First-principles data

## Pm-3m ScAl3(100) on P63/mmc Co(10-10)
r2SCAN+rVV10 results
W_sep: 3.66 J m-2
shortest nearest-neighbor distance across the interface: 2.28 angstrom
ΔΦ (film relative to the substrate): -0.461 eV

## Hf3 Te1 in Pm3̄m
HSE06 hybrid DFT results
remark: doubtful: it includes the strain energy of another functional's geometry
ΔHf: -0.2 eV per atom

## Sr(OH)Cl·4H2O in P-1, holes
r2SCAN + SOC results
remark: The holes are so heavy that they may hop rather than move in bands, which the calculation assumes
S (900 K, doping 1e+18 cm⁻³): 869 μV/K
S (900 K, doping 1e+19 cm⁻³): 670 μV/K
S (900 K, doping 1e+20 cm⁻³): 472 μV/K
S (900 K, doping 1e+21 cm⁻³): 275 μV/K

## Au1 In2 Na3 in Fd3̄m
r2SCAN meta-GGA results
gold 5d occupation number per atom: 9.6
Au 5d-band center vs. EF (occupied states): -4.76 eV
indium 5s occupation number per atom: 1.4
In 5s-band center vs. EF (occupied states): -5.24 eV
indium 5p occupation number per atom: 2.5
In 5p-band center vs. EF (occupied states): -2.44 eV

## H1 O4 P1 Sn1 in P2₁/c, V_{H} center
r2SCAN+rVV10 with HSE06 band edges results
remark: further charges may be stable
(0/−) thermodynamic transition level above the valence band edge: 1.16 eV
(0/−) thermodynamic transition level below the conduction band edge: 3.29 eV

## Cu3 F12 Rb4 Tl1 in Im3̄m
r2SCAN+U results
principal EFG component Vzz at the Rb site: 4.61 ×10²¹ V/m²
electric field gradient asymmetry η at the rubidium nucleus: 0.00
magnitude of e²qQ/h at the Rb site: 14.9 MHz
highest nuclear quadrupole resonance frequency of rubidium: 7.43 MHz
principal EFG component Vzz at the Tl site: 0.00 ×10²¹ V/m²
principal EFG component Vzz at the Cu site: 29.0 ×10²¹ V/m²

## thortveitite-type In₂Ge₂O₇
HSE06 hybrid DFT results
calculated E_gap: 3.9 eV
expt.: band gap = 4.43 eV

## Np in Im3̄m
LAK results
cell volume per atom: 18 Å^3/atom
expt.: Np (Pnma): volume = 19.22 Å³/atom (diffraction)

## Zr3PtC in Imma
r2SCAN meta-GGA results
N_4d(EF) of Zr in states/(eV·Zr atom): 0.47
N_5d(EF) of Pt in states/(eV·Pt atom): 0.13
N_2p(EF) of C in states/(eV·C atom): 0.038

## P5 Pr1 in P2₁/m
r2SCAN meta-GGA results
remark: 4f levels left out
distance to the convex hull: 0.0 meV/atom
mass density: 3.73 g/cm3

## Na3 O6 Te2 Tl1 in P3̄
r2SCAN shifted to the HSE06 gap results
direct absorption edge (α = 1 μm⁻¹): 3.81 eV
calculated offset of the absorption onset above the band gap: 0.14 eV
direct absorption edge (α = 10 μm⁻¹): 4.20 eV
α_direct at λ = 589 nm: 0.00 per μm
limiting efficiency of a 0.5-micrometre-thick solar cell based on the direct absorption spectrum: 0.2 %

## HgCd3Se4 in P-43m
r2SCAN+rVV10 results
average self-force constant of Hg: 68 N/m
average self-force constant of Cd: 88 N/m
average self-force constant of Se: 116 N/m

## Ag1 F1 O2 in Cmcm
r2SCAN+rVV10 results
total magnetic moment per atom: 0.0 μB/atom

## P1 S2 Sc3 in Immm
r2SCAN meta-GGA results
average Bader charge of Sc: 1.67 e
average Bader charge of P: -1.93 e
average Bader charge of S: -1.54 e

## C₈H₁₆N₂O₆S in C2/c
r2SCAN+rVV10 results
electron effective mass along a direction 3° from [001]: 8.2 m_0

## As2 Ti1 V1 in P3̄m1
r2SCAN meta-GGA results
ρλ figure of merit along the worst transport axis: 30.5 ×10⁻¹⁶ Ω m²

## F6 Gd1 Rb3 in C2
r2SCAN meta-GGA results
total magnetic moment per atom: 0.7 μB/atom

## Si-site N at the interface of TiSi₂(311) (C54 structure) with silicon (111), 2D concentration of 1.3×10¹⁴ atoms per cm²
HSE06 hybrid DFT results
remark: another sort of site lies lower; an idealized interface; the same calculation in r2SCAN failed its lab check
n-type SBH modulation by the interfacial dopant, relative to the undoped contact: -0.05 eV

## Mg6 O8 Sn1 in Fm3̄m, Al_{Sn} center
r2SCAN with HSE06 band edges results
remark: further charges may be stable; The perfect crystal gains by a distortion that a defect or a carrier set off in another calculation, so it is probably unstable at 0 K, and these numbers are for the undistorted form
(0/−) thermodynamic transition level above the valence band edge: 1.66 eV
(0/−) thermodynamic transition level below the conduction band edge: 3.91 eV

## Cu2SiO3 in P-3, (0001) surface
r2SCAN meta-GGA results
E_surf: 0.2 J m-2

## Ga4 S4 Sn1 in Pa3̄
HSEsol results
remark: without LO-TO splitting
highest-frequency Γ mode without LO–TO splitting: 374 cm-1

## Li1 O4 Pd2 in Imma
r2SCAN meta-GGA results
distance to the convex hull: 37 meV/atom
E_coh: 3.90 eV per atom
mass density: 5.90 g/cm3

## o-HfO₂ in Pca2₁, -2.25% uniaxial deformation along [001], cell otherwise fixed
HSE06+BSE results
n_BSE(589 nm): 2.249
expt.: unstrained HfO2 (phase not stated): refractive index = 1.95 (infrared)

## Co1 In1 Pd1 Ti1 in P4/nmm
PBEsol+DMFT results
largest lasting magnetic moment of any d shell in the paramagnetic regime: 0.430 Bohr magnetons
maximum short-time (τ = 0) d-shell moment: 1.609 Bohr magnetons
QP mass enhancement: 1.561

## NaTl3Cl6 in P21/c
HSE06 hybrid DFT results
calculated E_gap: 2.7 eV

## Ag3 Al2 Au3 in Pmmm
r2SCAN meta-GGA results
ΔHf: -0.2 eV per atom

## Ba1 O4 Sr3 in Cmmm, La_{Sr} center, Wyckoff site 2b, x = 0.5, y = 0, z = 0, growth conditions minimizing the defect formation energy
r2SCAN with HSE06 band edges results
energy of formation for net charge +1 with the electron chemical potential at the VBM: -3.82 eV
energy of formation for net charge 0 with the electron chemical potential at the VBM: 0.34 eV

## Au1 Ba1 F1 Te1 in P4/nmm
r2SCAN+rVV10 results
distance to the convex hull: 56 meV/atom
E_coh: 4.45 eV per atom
mass density: 8.37 g/cm3
ΔEf with SOC: -2.076 eV per atom

## C₈H₆Br₂O in P2₁2₁2₁
r2SCAN+rVV10 results
me* along b: 3.2 m_0
electron effective mass along the a axis: 13 m_0
electron m* (∥ c): 33 m_0

## Ca1 Cu1 Lu1 S3 in Cmcm, lattice parameters set to CaScCuS₃ values
HSE06 hybrid DFT results
calculated smallest direct gap: 2.434 eV

## 2H-TaS₂ in P6₃/mmc, +2.4% [11̄00] uniaxial strain
r2SCAN+D3(BJ) results
mean ε_trans: -0.481 %

## Er1 S1 Si1 in P3m1
r2SCAN meta-GGA results
B0: 103 GPa